Calculated properties

MgPtGa5 in P4/mmm by DFT (r2SCAN) → unscreened plasma energy of free electrons 6.70 eV, lowest plasmon 14.24 eV, plasmonic quality −ε1/ε2 at 633 nm 0.82, sunlight absorbed by an opaque piece 25 %, daylight through a 10 nm film 15 %, width of hyperbolic range 0.00 eV
monoclinic Cu2Al2TeSe3 (110) in C2, Te-terminated, with Al beneath, from the bulk band edges by DFT (r2SCAN) → surface ionization energy 5.22 eV
tetragonal TiHfSb in I4/mmm, on the lattice of TiTaSb by DFT (r2SCAN) → lowest optical phonon at the zone centre (negative if imaginary) 92.00 cm⁻¹
monoclinic Al2Te2S3 in C2/m by HSE06+D3 → density 3.631 g/cm³, mean distance to the nearest neighbour 2.432 Å, lattice constant a 13.67 Å, lattice constant b 3.717 Å, β of the conventional cell 126.8 °, mean distance from the Al site to its 4 nearest neighbours 2.368 Å
monoclinic manganese metagermanate in C2/c by r2SCAN+U → volume 11.9 Å³ per atom; vs measured: MnGeO3 (Pbca): volume 12.20 Å³/atom (diffraction)
tetragonal lanthanum oxychloride in P4/nmm, electrons as charge carriers by r2SCAN + SOC → Seebeck coefficient at 900 K (doping 1e+18 per cm³) -612 μV/K, Seebeck coefficient at 900 K (doping 1e+19 per cm³) -415 μV/K, Seebeck coefficient at 900 K (doping 1e+20 per cm³) -223 μV/K, Seebeck coefficient at 900 K (doping 1e+21 per cm³) -71 μV/K
Cr2Ni2AgAu3 in Fmmm by DFT-PBEsol → density of states within about 0.2 eV of the Fermi level 0.705 states/eV per atom, spin polarisation near the Fermi level 77.28 %, shear modulus (Hill average) 56.01 GPa, Young's modulus (Hill average) 151.0 GPa, largest spin moment on one atom 3.410 μB, Poisson's ratio (Hill average) 0.348
zinc-blende beryllium telluride, -2.25% uniaxial strain along [110] by PET-OMat-S (machine-learned potential) → energy relative to the unstrained cell 3.986 meV/atom, uniaxial stress, positive in tension -2.473 GPa
tetragonal Hf3Rh in P4/mmm by DFT (r2SCAN) → states at the Fermi level per eV per atom of its element (Hf 5d) 0.90, states at the Fermi level per eV per atom of its element (Rh 4d) 0.55
Mg3FeSi2O8 in Pmc21 by r2SCAN+U → bulk modulus 135 GPa; vs measured: Mg1.5Fe0.5SiO4 (alloy, wadsleyite, Imma): bulk modulus 173 GPa (298 K, isothermal)
cubic SrAl2Y in Fm-3m by DFT (LDA) (remark: without LO-TO splitting) → highest zone-center phonon 217 cm⁻¹
ZnS0.969O0.031 in F-43m, random solid solution by hybrid DFT (HSE06) → theoretical band gap with spin-orbit coupling 3.13 eV, theoretical gap bowing 6.52 eV
orthorhombic BaY2Se4 in Pnma by r2SCAN+rVV10 → bulk over shear modulus 1.88, longitudinal sound speed 4.31 km/s, transverse sound speed 2.40 km/s, mean sound speed 2.67 km/s, Debye temperature 260 K, minimum lattice thermal conductivity 0.54 W/(m K)
C5NCl5 in Pc by r2SCAN+rVV10 → electron density of states mass 2.4 m_e, effective density of conduction states at 300 K 9.6e+19 per cm³, distance to the next conduction band 0.00 eV, hole mass 7.0 m_e, hole density of states mass 6.4 m_e, effective density of valence states at 300 K 4e+20 per cm³
trigonal HfTiInN in P-3m1, neutral nitrogen-site vacancy (next to 6 Ti), 32-atom cell, from the pure elements by DFT (r2SCAN) → formation energy 4.84 eV
tetragonal ScCo2Pt in P4mm by DFT (r2SCAN) (remark: the magnetic order is undecided) → magnetic moment 0.91 μB per atom
monoclinic NaRbBi2O4 in C2 by DFT (r2SCAN) → mean distance from the O site to its 5 nearest neighbours 2.479 Å
triclinic TaNbW2Mo8 in P-1, +2.4% biaxial strain in the (100) plane by BEEF-vdW → density of states within about 0.4 eV of the Fermi level 0.538 states/eV per atom, mean in-plane stress, positive in tension 9.103 GPa
NbC(100)/Bi2Te3 monolayer contact by r2SCAN+rVV10 → unrelaxed work of separation 0.631 J/m², spacing 3.04 Å, work function of the contact 3.69 eV, change of vacuum level on adding the sheet 0.482 eV
monoclinic NaSr2YSe4 in P2/m by r2SCAN+rVV10 shifted to the HSE06 gap → theoretical onset above band gap 1.15 eV, onset of direct absorption at 10 per μm 3.44 eV, direct absorption at 589 nm 0.00 per μm, efficiency of an ideal solar cell 0.5 μm thick by direct absorption 2.7 %
Ni2Si(100)/BaSi2O5(100) Schottky contact by r2SCAN+rVV10 with HSE06 band edges (remark: this method failed a lab check: a barrier's change between two metals on one substrate) → electron barrier 2.65 eV, hole barrier 4.03 eV
rhombohedral BaBi2Te4 in R-3m by DFT (LDA) → lowest optical phonon at the zone centre (negative if imaginary) 30.84 cm⁻¹
NaSr7Al4Nb4O24 in P-43m, neutral O vacancy by DFT (r2SCAN) → change of the net moment by a vacancy 0.00 μB
B33 ZrPt by G₀W₀@r2SCAN → lifetime of electrons at 2 eV by G0W0 6.4 fs, inelastic mean free path of electrons at 2 eV by G0W0 2.04 nm, inelastic mean free path of electrons at 5 eV by G0W0 0.6 nm, lifetime of holes at 2 eV by G0W0 7.7 fs, inelastic mean free path of holes at 2 eV by G0W0 3.4 nm
monoclinic CaWB3 in P21/m by DFT (r2SCAN) → absorption of a small sphere in water (400 to 700 nm) 17 μm²/μm³, absorption of a small sphere in water (700 to 1350 nm) 6.5 μm²/μm³
orthorhombic LiMoO2(AsO4) in Pna21 by DFT (r2SCAN) → bulk modulus 75 GPa
orthorhombic Ba3Tb2P4S16 in Pbcn by optB88-vdW → volume 25.0 Å³ per atom; vs measured: volume 24.74 Å³/atom (293 K, diffraction)
tetragonal Na4In3AlTe8 in P-42m by r2SCAN+rVV10 → formation energy -0.75 eV per atom
monoclinic CaHCl3 in P21/c by r2SCAN+rVV10 shifted to the HSE06 gap → refractive index at 589 nm (at 10° from a) 1.69, refractive index at 589 nm (along b) 1.73, refractive index at 589 nm (at 18° from c) 1.88
amorphous Ni46Co38B16 by DFT (r2SCAN) (remark: a learned potential made the glass) → density 8.50 g/cm³
tetragonal YScMgAg in P4mm by DFT (r2SCAN) → states at the Fermi level 0.90 per eV per atom
K2Sc2ZrTe6 in C2/m by r2SCAN+rVV10 → electron density of states mass 2.2 m_e, effective density of conduction states at 300 K 7.9e+19 per cm³, distance to the next conduction band 0.07 eV, hole mass 0.35 m_e, hole density of states mass 0.96 m_e, effective density of valence states at 300 K 2.4e+19 per cm³